hybrid DFT (HSE06) predicts that LuFe2O4 in R-3m (remark: in its own antiferromagnetic order) has a net magnetic moment of 0.00 μB per atom. As measured, it has a net moment of 0.414 μB/atom (a saturated moment, from the magnetisation). DFT (r2SCAN) predicts that ordered AgSi0.5Sn0.5 in P4/mmm, no. 123 (constrained to the Ag2GaSn lattice) has a density of states within about 0.2 eV of the Fermi level of 0.339 states/eV per atom, a Drude plasma energy (mean over directions) of 8.554 eV, a Drude plasma energy (in the basal plane) of 8.988 eV, a Drude plasma energy (along c) of 7.613 eV, a resistivity times mean free path, ρλ (mean over directions) of 8.948 10⁻¹⁶ Ω m² and a resistivity times mean free path, ρλ (in the basal plane) of 8.079 10⁻¹⁶ Ω m². r²SCAN+U predicts that F10Fr4Mn3 in I4/mmm, no. 139 has an energy above hull of 10 meV/atom, a density of 6.59 g/cm³ and a formation energy with spin-orbit coupling of -2.953 eV/atom. PBE0 gives the V_Y-V_O associate in cubic yttrium(III) oxide in Ia-3, no. 206 (remark: the host may rearrange around v_O–v_Y(+3); the host may rearrange around v_Y(+1)) a binding energy (positive if they attract) (v_O(+2) + v_Y(+1) → v_O–v_Y(+3)) of 1.18 eV. DFT (r2SCAN) predicts that Ba3CuO9Ru2 in P2_1/m, no. 11 has a net magnetic moment of 0.00 μB per atom. r²SCAN+rVV10 gives a LaZn5(10-10)/CaF2(111) junction a shortest distance across of 2.49 Å and an interface dipole of 0.849 eV. r²SCAN+rVV10 predicts that BaBr8Li2Th in P2/m, no. 10 has a field gradient Vzz (Li) of -0.037 ×10²¹ V/m², a field gradient's asymmetry (Li) of 0.99, a quadrupole coupling size (Li) of 0.035 MHz, a highest NQR line (Li) of 0.020 MHz, a field gradient Vzz (Ba) of 8.54 ×10²¹ V/m² and a field gradient's asymmetry (Ba) of 0.87. hybrid DFT (HSE06) gives C6H18Cr2N12 in R-3, no. 148 (P = 4 GPa) a mean electron effective mass of 2.38 electron masses.